First-principles data

When Zr<sub>21</sub>S<sub>8</sub> (space group #87) is calculated with DFT (r2SCAN), the elastic constant (C16) is -10.0 GPa. We ran optB88-vdW on TeO3 (space group R-3c) and found that its volume is 12.4 Å³ per atom. When it is measured, the volume is 11.35 Å³/atom (diffraction). We ran r2SCAN+rVV10 on NpPbLi<sub>2</sub>Br<sub>8</sub> (space group #2) and found that its electron density of states mass is 11 m_e, its effective density of conduction states at 300 K is 8.9e+20 per cm³, its distance to the next conduction band of its spin is 0.00 eV, its distance to the conduction bottom of the other spin is 0.60 eV, its hole mass is 1.6 m_e and its hole density of states mass is 1.5 m_e. We ran r2SCAN with HSE06 band edges on a magnesium interstitial in Mg<sub>3</sub>TeO<sub>6</sub> (space group #146) (Δμ at the growth limit of lowest defect ΔH<sub>f</sub>) (remark: further charges may be stable) and found that its formation energy with Fermi level at valence band top (charge +2) is -3.47 eV, its formation energy with Fermi level at valence band top (charge +1) is 0.54 eV and its formation energy with Fermi level at valence band top (charge 0) is 4.30 eV. We ran r2SCAN+rVV10 on Li<sub>3</sub>PSe<sub>4</sub> (space group #215) and found that its bulk modulus is 10 GPa. When ZnAu<sub>8</sub>Mn<sub>2</sub> (space group #12) is calculated with DFT (r2SCAN), the states at Fermi level with spin-orbit coupling is 0.27 per eV per atom. When CdHgMg<sub>2</sub>S<sub>4</sub> (space group #121) is calculated with DFT (r2SCAN), the mean Bader basin volume (Mg) is 6.4 Å³, the mean Bader basin volume (Hg) is 25.3 Å³, the mean Bader basin volume (Cd) is 20.5 Å³ and the mean Bader basin volume (S) is 33.6 Å³. We ran DFT (r2SCAN) on Sr2MnPd3Sb4 (space group P-4m2) and found that its electrons per atom (filled shells, Mn 3d) is 5.5, its band centre from the Fermi level (filled shells, Mn 3d) is -3.44 eV, its electrons per atom (filled shells, Pd 4d) is 9.4, its band centre from the Fermi level (filled shells, Pd 4d) is -3.24 eV, its electrons per atom (filled shells, Sb 5s) is 1.7 and its band centre from the Fermi level (filled shells, Sb 5s) is -9.62 eV. When Ac3Os4Ge13 (space group I-4m2) is calculated with DFT (r2SCAN), the density is 9.71 g/cm³, the energy above competing phases is 162 meV/atom, the cohesive energy is 4.91 eV/atom and the states at Fermi level is 0.27 per eV per atom. When C<sub>3</sub>H<sub>5</sub>N<sub>9</sub> (space group #2) is calculated with hybrid DFT (HSE06), the calculated least direct gap is 4.67 eV and the calculated band gap with spin-orbit coupling is 4.53 eV. We ran SCAN on CuO (space group P42/mmc) (+1.2% uniaxial strain along [001]) and found that its density of states within about 0.2 eV of the Fermi level is 0.541 states/eV per atom and its mean Fermi velocity is 3.063 10⁵ m/s. We ran DFT (r2SCAN) on Nb3Cu2N (space group P4132) and found that its elastic constant (C11) is 336 GPa, its elastic constant (C12) is 155 GPa and its elastic constant (C44) is 115 GPa. We ran r2SCAN with HSE06 band edges on a gallium interstitial in GaMg<sub>2</sub>PN<sub>4</sub> (space group #31) (remark: further charges may be stable) and found that its unpaired electrons (charge +3) is 0.00, its unpaired electrons (charge +2) is 1 and its unpaired electrons (charge +1) is 0.00. When CoHf<sub>2</sub>Si<sub>2</sub> (space group #12) (+3% biaxial strain in (001), no Poisson relaxation) is calculated with DFT (r2SCAN) (remark: doubtful), the energy relative to the unstrained cell is 34.74 meV/atom. We ran DFT (r2SCAN) on PtNi<sub>2</sub>Zr (space group #123) and found that its mean Bader basin volume (Zr) is 11.8 Å³, its mean Bader basin volume (Ni) is 12.5 Å³ and its mean Bader basin volume (Pt) is 19.4 Å³. When SiTe<sub>2</sub> (space group #14) is calculated with HSE06+SOC, the undoped conductivity over relaxation time (600 K) is 4.8e-05 ×10¹⁸ per Ω m s and the undoped conductivity over relaxation time (900 K) is 0.0040 ×10¹⁸ per Ω m s. When Sn<sub>2</sub>Zn<sub>2</sub>As<sub>3</sub>P (space group #5) is calculated with r2SCAN+rVV10 (remark: without LO-TO splitting), the highest zone-center phonon is 327 cm⁻¹. When free holes in beta-MgCl<sub>2</sub> is calculated with HSE06+SOC, the highest power factor over relaxation time (300 K) is 9.0 ×10¹⁰ W/(m K² s), the highest power factor over relaxation time (600 K) is 21 ×10¹⁰ W/(m K² s) and the highest power factor over relaxation time (900 K) is 38 ×10¹⁰ W/(m K² s). We ran DFT (r2SCAN) on Pt<sub>6</sub>SbS<sub>11</sub> (space group #10) (temperature: 300) and found that its lattice thermal conductivity in its best direction at 300 K by the Boltzmann equation in r2SCAN is 64.58 W/(m K), its mean lattice thermal conductivity with one isotope of each element at 300 K by the Boltzmann equation in r2SCAN is 31.07 W/(m K), its share of the heat-carrying phonons' scattering that is by four-phonon collisions at 300 K by the Boltzmann equation in r2SCAN is 6.0 %, its free path beyond which half of the heat is carried at 300 K by the Boltzmann equation in r2SCAN is 134.9 nm, its lattice thermal conductivity along a at 300 K by the Boltzmann equation in r2SCAN is 24.16 W/(m K) and its lattice thermal conductivity along b at 300 K by the Boltzmann equation in r2SCAN is 64.58 W/(m K). We ran r2SCANh on anti-K2NiF4-type Ca<sub>4</sub>As<sub>2</sub>O and found that its calculated band gap is 2.08 eV. When CdP<sub>2</sub> (space group #194) is calculated with DFT (LDA) (remark: doubtful: it relaxed to a cell whose proportions differ from the given one's by over 8%), the calculated band gap is 0.00 eV. In the lab, CdP2 (phase not stated) shows a band gap of 2.02 eV. When Si on Be's site in chalcopyrite BeSiN2 (space group I-42d) is calculated with r2SCAN with HSE06 band edges (remark: further charges may be stable), the transition level above valence band (+2/0) is 4.55 eV and the transition level below conduction band (+2/0) is 0.32 eV. We ran DFT (r2SCAN) on Ag<sub>16</sub>Ba<sub>6</sub>N (space group #229) and found that its formation energy is -0.24 eV per atom. When free holes in SnPtSe<sub>4</sub> (space group #10) is calculated with r2SCAN+SOC (remark: The undoped crystal's own electrons and holes change the coefficient by 10 μV/K or more up to 10¹⁸ per cm³ at 600 K and up to 10¹⁹ at 900 K, and the second set's often at heavier doping and lower temperature too. Those values hang on the gap, and on giving electrons and holes the same relaxation time. r2SCAN usually makes a gap too narrow. HSE06 gives these bands a gap of 0.86 eV), the Seebeck coefficient at 900 K (doping 1e+18 per cm³) is 10 μV/K, the Seebeck coefficient at 900 K (doping 1e+19 per cm³) is 186 μV/K, the Seebeck coefficient at 900 K (doping 1e+20 per cm³) is 214 μV/K and the Seebeck coefficient at 900 K (doping 1e+21 per cm³) is 88 μV/K.